| crystal | symmetry | case | measured | theory | remark | result |
|---|---|---|---|---|---|---|
| InGa₃As₂Sb₂ | R3m, No. 160 | - | - | r2SCAN | - | energy of formation -0.3 eV/atom |
| Ca₂GdMoO₆ | P2₁/c, No. 14 | - | - | r2SCAN+U | - | quadrupole coupling size (Gd) 295 MHz; highest NQR line (Gd) 169 MHz; field gradient Vzz (Mo) 6.70 ×10²¹ V/m²; field gradient's asymmetry (Mo) 0.34; quadrupole coupling size (Mo) 3.57 MHz; highest NQR line (Mo) 1.05 MHz |
| Zn₂SnSe₄ | I4̄, No. 82 | Se antisite on the Sn site | - | r2SCAN+rVV10 with HSE06 band edges | - | transition level above valence band (+1/0) 0.25 eV; transition level below conduction band (+1/0) 1.52 eV; transition level above valence band (0/-1) 1.39 eV; transition level below conduction band (0/-1) 0.38 eV |
| KSr(NH₂)₃ | P2₁/c, No. 14 | - | - | HSE06 | - | calculated least direct gap 3.62 eV; calculated band gap with spin-orbit coupling 3.55 eV |
| CaCoRuSi₂ | I4̄m2, No. 119 | - | - | r2SCAN | - | shear modulus 76.0 GPa; Young's modulus 189 GPa; Poisson ratio 0.24; density 5.35 g/cm³; hydrostatic bulk modulus 119 GPa; universal anisotropy index 0.32 |
| NaCl (001)–Pd (001) interface | - | - | - | r2SCAN+rVV10 with HSE06 band edges | - | electron barrier 2.84 eV |
| Lu2CN2O2 | P-3m1 | - | - | PBEsol | - | hole mass (harmonic mean over directions) 2.093 m_e; shear modulus (Hill average) 30.87 GPa; Young's modulus (Hill average) 86.20 GPa; elastic constant C11 197.8 GPa; elastic constant C12 102.0 GPa |
| Rb₂GeBr₂I₂ | I4/mmm, No. 139 | (001) in-plane biaxial strain of +1% | - | r2SCAN | - | volume 40 Å³/atom |
| Nb2Cu3 | P4/nmm | - | - | PBEsol | - | density of states within about 0.2 eV of the Fermi level 0.820 states/eV per atom |
| Sr₂Rh₇P₆ | P4̄2₁m, No. 113 | - | - | r2SCAN, with independent particles | - | film's extinction coefficient k at 365 nm 2.31; film's refractive index n at 365 nm 2.16 |
| ZnGa₂GeN₄ | I4̄, No. 82 | - | ZnGa2GeN4 (alloy, P63mc): band gap 3.02 eV | HSE06 | - | calculated band gap 2.8 eV |
| CaPt3Al2 | P6/mmm | - | - | HSE06 | - | volume 18 Å³/atom |
| Sc3IrAl3Si2 | P-62m | - | - | r2SCAN | - | wavelength (dip in reflectance) 510 nm; reflectance (dip in reflectance) 44 % |
| a-Nb₀.₅₈Si₀.₃₅Ti₀.₀₇O₂.₂₉ | - | - | - | r2SCAN+rVV10 | a learned potential made the glass | density 3.478 g/cm³; Young's modulus 61.6 GPa; mean coordination of the cations 4.92; mean bond length 1.845 Å; formation energy -2.89 eV/atom |
| Ra₂YBiO₆ | C2/m, No. 12 | - | - | PET-MAD-S 1.6 (machine-learned potential) | - | volume 17 Å³/atom |
| Ag₂SnTe₂S | Cmc2₁, No. 36 | S-site vacancy, optimal growth conditions for forming the defect | - | r2SCAN+rVV10 with HSE06 band edges | further charges may be stable | formation energy with Fermi level at valence band top (charge -1) 1.47 eV; formation energy with Fermi level at valence band top (charge -2) 1.68 eV |
| TiO₂ (100) [P4₂/mnm]/cubic PbSe (100) junction | - | - | - | r2SCAN+rVV10 with HSE06 band edges | - | valence offset (film less substrate) -3.07 eV |
| Ca₁₁LaYPd₁₁F₇₂ | P1, No. 1 | - | - | r2SCAN | - | energy of formation -2.7 eV/atom |
| Fe₁₉GaN₅ | P4/m, No. 83 | - | - | r2SCAN | - | magnetisation 2.15 T; spin polarisation at Fermi level -67 % |
| Hf₃ZrTa₄N₄ | I4mm, No. 107 | - | - | PET-OMat-S (machine-learned potential) | - | shear modulus (Hill average) 103.5 GPa; Young's modulus (Hill average) 267.0 GPa; highest zone-centre vibration of the computed cell 559.0 cm⁻¹; energy of mixing from ZrTaN and HfTaN in the P4/nmm structure 1.012 meV/atom; Poisson's ratio (Hill average) 0.290; longitudinal speed of sound in a polycrystal 5.065 km/s |
| LaRuGe₂ | R3̄m, No. 166 | with the lattice vectors of LaNiGe₂ | - | PBEsol | - | lowest optical phonon at the zone centre (negative if imaginary) 122.7 cm⁻¹ |
| TlGdSeS | R3m, No. 160 | - | - | r2SCAN+rVV10 | - | Curie Weiss temperature -16 K |
| LaCuMgSe3 | P21/m | at 300 K | - | r2SCAN | - | lattice thermal conductivity (a) 1.4 W/(m K); lattice thermal conductivity (b) 2.4 W/(m K); lattice thermal conductivity (c) 1.7 W/(m K) |
| MgCu2-type ScNi₂ | - | - | - | LDA | - | density of states within about 0.2 eV of the Fermi level 0.668 states/eV per atom |
| Sc4PtCu2Al | R-3m | neutral Al vacancy, Al-rich | - | r2SCAN | - | unrelaxed formation energy 2.29 eV; change of net moment 0.0 μB |
| Ba₅As₂ | C2/c, No. 15 | - | - | r2SCAN+rVV10 | - | electrons per atom (filled shells, Ba 5p) 6.0; band centre from the Fermi level (filled shells, Ba 5p) -14.57 eV; electrons per atom (filled shells, As 4s) 1.8; band centre from the Fermi level (filled shells, As 4s) -10.20 eV; electrons per atom (filled shells, As 4p) 4.9; band centre from the Fermi level (filled shells, As 4p) -2.30 eV |
| Ta₃Nb₂B₆ | Cmmm, No. 65 | - | - | r2SCAN | - | energy of formation -0.8 eV/atom |
| La₃Cu₄Zn₄ | Immm, No. 71 | - | - | r2SCAN | - | interband ε2 (0.5 eV) 136; interband ε2 (0.75 eV) 65; interband ε2 (1 eV) 43; interband ε2 (1.25 eV) 35; interband ε2 (1.5 eV) 24; interband ε2 (2 eV) 15 |
| LaNi3Pt2 | P6/mmm | - | - | r2SCAN | - | sizes of spin moments (with spin-orbit coupling, Ni) 0.67 μB; sizes of spin moments (with spin-orbit coupling, Pt) 0.15 μB; net spin moment (with spin-orbit coupling) 1.96 μB per formula unit |
| In3GaO6 | Ia-3 | O vacancy, in the growth that favours it most | - | r2SCAN with HSE06 band edges | further charges may be stable | formation energy with Fermi level at valence band top (charge +2) -3.94 eV; formation energy with Fermi level at valence band top (charge +1) -1.52 eV; formation energy with Fermi level at valence band top (charge 0) 1.03 eV |
| ZrPd₂In | Fm3̄m, No. 225 | - | band gap 0 eV (Heusler, a metal, no gap) | optB88-vdW | - | calculated band gap 0.0 eV |
| V2Cr2C3 | C2/m | - | - | TM | doubtful: it includes the strain energy of another functional's geometry | energy of formation -0.4 eV/atom |